As measured, CuBiP2Se6 (P-31c) has a band gap of 1.2 eV (powder, 295 K, diffuse reflectance). At the r2SCAN+rVV10 level, CuBiP2Se6 (space group No. 148) shows a computed band-gap energy of 1.45 eV.
At the HSE06 level, ZnNaCsBr4 (space group No. 11) shows a computed band-gap energy of 4.95 eV.